r2SCAN meta-GGA gives Ca2ScIr4Ge3 in P-4m2 a C11 of 194 GPa, a C12 of 105 GPa, a C13 of 106 GPa, a C33 of 226 GPa, a C44 of 43.0 GPa and a C66 of 82.4 GPa. r2SCAN meta-GGA gives PuRuB4 in Cmmm a maximum sphere-projected spin moment of 4.27 Bohr magnetons. r2SCAN meta-GGA gives Pr2Sn2O7 in Fd-3m a B0 of 178 GPa. r2SCAN with HSE06 band edges gives a magnesium-for-scandium substitution (MgSc) in ScInO3 in R-3 an E_ZPL (electron capture, initial charge 0) of 3.86 eV, a relaxation energy E_rel (electron capture, initial charge 0) of 1.07 eV, a mean phonon energy Eph for capture of an electron by the 0 charge state of 50 meV, a Huang–Rhys factor S (lower bound, electron capture, q = 0) of 21.3, a classical energy barrier to non-radiative electron capture by the defect in charge state 0 of 1.83 eV and a vertical emission energy for radiative electron capture by the 0 state of 2.79 eV. When MgSe (Fm-3m) is measured, the bulk modulus is 62.8 GPa (powder, energy-dispersive X-ray diffraction under pressure). r2SCAN meta-GGA predicts that B3 magnesium selenide has a B0 of 48 GPa. r2SCAN+rVV10 gives the Ta2C (01−11)–Sr (001) interface an interfacial work of separation of 1.58 J m⁻², a work of adhesion (capped at twice the metal surface energy) of 0.84 J m⁻², a θc of 0 ° and an interfacial distance of 2.67 Å. r2SCAN meta-GGA gives the (101) surface of Sc6MgIn in P4/mmm (ending in half a plane of ScMg over 2 Sc) a m_loc of the uppermost Sc sites of 0.74 Bohr magnetons. r2SCAN+rVV10 predicts that RbSrGeCl5 in C2/c has an energy above hull (E_hull) of 107 meV per atom, an atomization energy per atom of 3.65 eV/atom and a theoretical density of 2.72 g/cm³. r2SCAN meta-GGA predicts that Ag7BiF12 in R-3 has an average Bader volume of Ag of 18.1 Å3, an average Bader volume of Bi of 17.3 Å3 and an average Bader volume of F of 13.7 Å3. DFT (PBEsol) predicts that W3VCN in Imm2 (+3% biaxial strain parallel to (010), zero out-of-plane strain) has a softest optical mode frequency at q = 0 (negative if unstable) of 85.88 cm^-1. r2SCAN with HSE06 band edges predicts that a vacant phosphorus site (VP) in LaPS in Pnma (at the chemical potential limit most favorable to the defect) (remark: further charges may be stable) has a formation energy E_f of the defect with charge -1 for a Fermi level at the top of the valence band of 1.60 eV. SG4 gives SrIn2S2Se2 in Cccm an E_f of -0.98 eV/atom. r2SCAN meta-GGA predicts that Sc2TiO5 in Cmc2_1 has a high-frequency dielectric constant of 4.40, an ionic contribution to the dielectric constant of 14.3, a refractive index of 2.10, a double refraction of 0.037, a below-gap reflectance of 0.125 and an electronic polarizability αe of 12.7 Å³ per formula unit. When MoSe2 (P63/mmc) is measured, the bulk modulus is 45.7 GPa (2H, high-pressure X-ray diffraction). r2SCAN+rVV10 gives 2H-molybdenum diselenide a frequency-pressure slope of the highest phonon mode of 2.2 cm-1/GPa, a γi of the highest-frequency mode of 0.24, a min. Grüneisen γ (modes ≥ 50 cm-1) of 0.17 and a K0 of 39 GPa. vdW-DF-cx gives TaTiW2Co8 in P3m1 a D(E) averaged from about 0.4 eV below to about 0.4 eV above EF of 1.483 states/eV per atom. DFT (PBEsol) gives InSbSe2 in R-3m a softest optical mode frequency at q = 0 (negative if unstable) of 57.02 cm^-1. r2SCAN meta-GGA gives EuTiN2 in Pmmn a L* of 58, an a* of -3, a CIELAB yellow-blue coordinate b* of -7 and a CIELAB chroma C* of 7. MACE-MPA-0 (machine-learned potential) predicts that W2IrRh in I4/mmm has an atomic volume of 15.0 Å^3/atom. Experimentally, Fe2O3 (R-3c) has a band gap of 2.2 eV (hematite, direct). G₀W₀@r2SCAN gives alpha-Fe2O3 in R-3c (start: r²SCAN) a G₀W₀(r²SCAN) bandgap of 2.35 eV, a smallest direct QP gap between same-spin bands from single-shot GW on r2SCAN of 2.36 eV, a splitting between majority- and minority-spin conduction band minima in r²SCAN-based G0W0 of 0.00 eV and an exchange splitting of the valence band maximum from G₀W₀ on top of r²SCAN of 0.00 eV. r2SCAN+rVV10 gives BaGeP2 in C2/c a ratio of bulk to shear moduli (K/G) of 1.91, a compressional wave velocity of 4.62 km/s, a transverse sound velocity of 2.57 km/s, a mean sound speed of 2.86 km/s, a θD of 288 K and a minimum lattice contribution to the thermal conductivity of 0.62 W/m-K. r2SCAN + spin-orbit coupling gives Ba3Ag2Te4 in C2/m an intrinsic carrier concentration ni at T = 900 K of 8.5e+15 per cm³. r2SCAN meta-GGA predicts that YSc2Ni9 in R-3m has a per-atom electron population of the occupied Y(4d) states of 2.3, an occupied Y 4d band center relative to the Fermi level of -2.86 eV, a per-atom electron population of the occupied Sc(3d) states of 1.9, an occupied Sc 3d band center relative to the Fermi level of -2.39 eV, a per-atom electron population of the occupied Ni(3d) states of 8.9 and an occupied Ni 3d band center relative to the Fermi level of -2.05 eV. DFT (PBEsol) predicts that BaCu2O2 in I4_1/amd ((001)-plane biaxial strain: +1%) (remark: doubtful) has an average in-plane stress (tensile positive) of 0.884 GPa. r2SCAN meta-GGA predicts that InGaAl2O6 in C2/c has a per-atom electron population of the occupied Ga(4p) states of 0.7, a normalized first moment of the occupied Ga 4p projected density of states about the VBM of -3.68 eV, a per-atom electron population of the occupied Al(3p) states of 0.7, a normalized first moment of the occupied Al 3p projected density of states about the VBM of -3.61 eV, a per-atom electron population of the occupied O(2p) states of 5.1 and a normalized first moment of the occupied O 2p projected density of states about the VBM of -2.65 eV.